DFT results

We ran HSE06 on CsS2Tm [#194] (remark: 4f levels left out) and found that its calculated smallest direct band-gap energy Eg,dir is 3.87 eV. We ran r2SCAN on purple plague (Al2Au) [#225] ((001) biaxial strain, ε = +2%) and found that its room-temperature resistivity is 6.4 μΩ-cm. Experiment gives unstrained Al2Au (face-centred cubic, Fm-3m) a resistivity of 7.9 μΩ cm. We ran r2SCAN on Co2LiO4 [#227] and found that its maximum magnetic moment on an individual atom is 0.37 μ_B, its magnetisation μ0M is 0.19 T and its magnitude of the spin polarization at the Fermi level is 100 %. We ran r2SCAN on fergusonite LaNbO4 [C2/c] and found that its highest Γ-point phonon frequency without LO–TO splitting is 803 1/cm, its phonon frequency ω of the strongest Raman-active mode with 120 < ω < 400 cm⁻¹ is 321 1/cm, its scattering efficiency S of the strongest band at Raman shifts from 120 to 400 cm⁻¹ is 257.9 10⁻⁹ per cm and steradian, its total Raman efficiency S_tot in the 120–400 cm⁻¹ window without LO lines is 704.2 10⁻⁹ per cm and steradian and its peak area of the strongest Raman mode in the 120–400 cm⁻¹ region normalized to the area of the entire spectrum is 19 %. In experiments on it, the highest zone-centre phonon is 803.4 cm⁻¹ (monoclinic fergusonite, powder, 300 K, Raman spectroscopy). We ran r2SCAN on AlCr3Te8Zn2 [#166] and found that its atomic volume is 26.7 Å³/atom. We ran r2SCAN+rVV10 on B3LiO5 [#122] and found that its lowest optical phonon frequency at Γ is 87 1/cm and its highest Γ-point phonon frequency including LO–TO splitting is 1501 1/cm. We ran HSEsol on AlN2Y [#12] and found that its calculated minimum direct energy gap is 2.930 eV. When I4PtRa3 [#176] is calculated with HSE06, the calculated smallest direct band-gap energy Eg,dir is 1.02 eV. When BiCa3O8P [#160] is calculated with PBE, the calculated minimum direct energy gap is 1.473 eV. When Zr2TaTiSi4 [Pm] (1 + 1 superlattice) is calculated with PET-MAD-S 1.6 (machine-learned potential), the atomic volume is 16.2 Å³/atom. When INZn2 [#122] is calculated with r2SCAN, the heat of formation is -0.32 eV/atom. We ran harmonic phonons in HSE06 (as a correction to r2SCAN's) on La2AcNpO8 [C2/c] (element: Np) and found that its wavenumber of the lowest-lying q = 0 optical phonon at the HSE06 level (negative for an unstable mode) is 47 1/cm, its maximum HSE06 phonon frequency at Γ (no NAC) is 777 1/cm, its lowest phonon frequency at cell-doubling wavevectors (HSE06, negative if imaginary) is 21 1/cm, its largest imaginary phonon frequency (HSE06, given as negative, 0 if none) is 0 1/cm, its maximum phonon frequency (HSE06) is 778 1/cm and its average phonon frequency (HSE06) is 287 1/cm. When C3Li2N6Th [#155] is calculated with PBEsol, the ρ is 3.98 g/cc. We ran LDA on a freestanding sheet of Ga5InTe6 [#8] (2 monolayers) and found that its cleavage energy is 0.16 J m-2. We ran r2SCAN+rVV10 on Cr2Mn2Ge2N [I-4m2] and found that its atomic volume is 14.1 Å³/atom. When a freestanding sheet of hexagonal graphite (C) (5 monolayers) is calculated with rVV10 (remark: doubtful), the cleavage energy is 0.55 J m-2.